Gd₂Au₂Sn (No. 127) by DFT (r2SCAN) => E above hull 35 meV/atom, cohesive energy (E_coh) 4.49 eV/atom, density of states at the Fermi energy 0.41 per eV per atom, γ_band 4.80 mJ/(mol K²), ρ 11.44 g cm⁻³, ΔH_f (incl. SOC) -0.887 eV/atom
Ni₄B (No. 166) by PBEsol+DMFT => electronic specific heat coefficient 22.015 mJ/(mol K²)
CaMnOSe (No. 36) by DFT (r2SCAN) => vib. entropy (50 K) 11.6 J/(mol K), vib. entropy (100 K) 38.0 J/(mol K), vib. entropy (200 K) 84.4 J/(mol K), vib. entropy (298 K) 118.0 J/(mol K), vib. entropy (600 K) 183.2 J/(mol K), vib. entropy (1000 K) 233.2 J/(mol K)
MoSi2-type Ti2Zn (I4/mmm) by r2SCAN, harmonic => first phonon band gap edge ratio from r2SCAN (upper/lower, 1 when there is no gap) 1, r2SCAN ZPE 34.8 meV/atom, vib. entropy (298 K, r2SCAN) 91.2 J/(mol K)
LaNiO3 (Pm-3m) by PBEsol+DMFT => electronic specific heat coefficient 7.350 mJ/(mol K²) [measured: LaNiO3 (R-3c): Sommerfeld coefficient 11.7 mJ/(mol K²) (on a single crystal)]
Pt2Si3 (P63/mmc) by DFT (r2SCAN) => E above hull 17 meV/atom, cohesive energy (E_coh) 5.61 eV/atom, density of states at the Fermi energy 0.24 per eV per atom, γ_band 2.85 mJ/(mol K²), ρ 9.91 g cm⁻³, ΔH_f (incl. SOC) -0.528 eV/atom
CaNiAsN (No. 129) by PBEsol+DMFT => electronic specific heat coefficient 3.300 mJ/(mol K²)
V2AlSb3 (P-4m2) by DFT (r2SCAN) => E above hull 169 meV/atom, cohesive energy (E_coh) 3.53 eV/atom, density of states at the Fermi energy 0.22 per eV per atom, γ_band 3.12 mJ/(mol K²), ρ 7.30 g cm⁻³, ΔH_f (incl. SOC) -0.102 eV/atom
a-Ge₈P₇Se₅₄S₃₁ by r2SCAN+rVV10 (remark: a learned potential made the glass) => vibrational entropy at 300 K 4.58 k_B per atom, zero-point vibrational energy (ZPVE) 34.1 meV/atom
VNi₂Si₂ (No. 139) by PBEsol+DMFT => electronic specific heat coefficient 13.300 mJ/(mol K²)
Y₂MgSn (No. 123) by DFT (r2SCAN) => E above hull 109 meV/atom, cohesive energy (E_coh) 3.80 eV/atom, density of states at the Fermi energy 0.56 per eV per atom, γ_band 5.28 mJ/(mol K²), ρ 5.04 g cm⁻³, ΔH_f (incl. SOC) -0.502 eV/atom
YPaS3 (Pnma) by DFT (r2SCAN) => E above hull 21 meV/atom, cohesive energy (E_coh) 6.01 eV/atom, density of states at the Fermi energy 0.33 per eV per atom, γ_band 3.85 mJ/(mol K²), ρ 6.36 g cm⁻³, ΔH_f (incl. SOC) -2.131 eV/atom
ZrTiSi (No. 139) by PBEsol+DMFT => electronic specific heat coefficient 8.313 mJ/(mol K²)
UNp₃N₄ (No. 139) by DFT (r2SCAN) => E above hull 3 meV/atom, cohesive energy (E_coh) 6.27 eV/atom, density of states at the Fermi energy 0.66 per eV per atom, γ_band 12.56 mJ/(mol K²), ρ 14.02 g cm⁻³, ΔH_f (incl. SOC) -1.578 eV/atom
SrCaGa (No. 62) by DFT (r2SCAN) => E above hull 63 meV/atom, cohesive energy (E_coh) 2.55 eV/atom, density of states at the Fermi energy 0.63 per eV per atom, γ_band 4.44 mJ/(mol K²), ρ 3.24 g cm⁻³
Ca₄Pd₄AsP₃ (No. 42) by PBEsol+DMFT => electronic specific heat coefficient 11.09 mJ/(mol K²)